First-principles data

- Ag3TlZrS4 in P-43m, -1% biaxial strain in the (001) plane: r2SCAN volume per atom 27 A^3/atom
- Sr3Ca3PbS8 in R-3m: r2SCAN+rVV10 volume per atom 26 A^3/atom
- CrMn2C in P21/m: r2SCAN volume per atom 11 A^3/atom
- Fr2Rb2Se in R-3m: r2SCAN volume per atom 73 A^3/atom
- ordered AlP0.2As0.2Sb0.6 in Imm2, at 1 GPa: PBEsol volume per atom 26 A^3/atom
- BaLaMnF7 in Pc: r2SCAN+U volume per atom 15 A^3/atom
- SnSi8C in R3m: r2SCAN volume per atom 19 A^3/atom
- Ag7PdF12 in R-3: r2SCAN volume per atom 15 A^3/atom
- CoB in Pnma, -0.8% biaxial strain in the (001) plane: HISS volume per atom 7 A^3/atom; vs experiment: unstrained CoB (Pnma): volume = 7.86 Å³/atom (diffraction)
- Sr3Mg2Li2As4 in P-3m1: r2SCAN volume per atom 24 A^3/atom
- MgTi2In3 in P4/mmm: r2SCAN volume per atom 20 A^3/atom
- ordered Sn0.5Ge0.5Se0.25S0.5Te0.25 in Pm: r2SCAN+rVV10 volume per atom 26 A^3/atom